Benchmark for gamma′-Fe4N

Bulk modulus: calculated: r²SCAN 203 GPa | lab: 144.4 GPa (cubic, powder, 300 K, synchrotron XRD in diamond anvil cell); 155 GPa (high-pressure X-ray diffraction at room temperature)
Lattice constant a: calculated: r2SCAN+D3 3.779 Å; r²SCAN 3.793 Å; optB86b-vdW 3.759 Å; PBE 3.79 Å; r2SCAN-L 3.801 Å; revPBE+D3 3.756 Å; PBE+D3 3.756 Å; revTPSS 3.751 Å; AM05 3.677 Å; r2SCAN+rVV10 3.781 Å; PBEsol 3.685 Å; vdW-DF3-opt2 3.752 Å; revPBE 3.816 Å; LDA 3.622 Å | lab: 3.8 Å (γ' (cubic)); 3.789 Å (γ', X-ray diffraction)
Density: calculated: PBEsol 7.537 g/cm³; r²SCAN 7.24 g/cm³; PBE 7.24 g/cm³ | lab: 7212 kg/m³, or 7.212 g/cm³ (E2_1 cubic); 7.21 g/cm³ (roaldite, γ')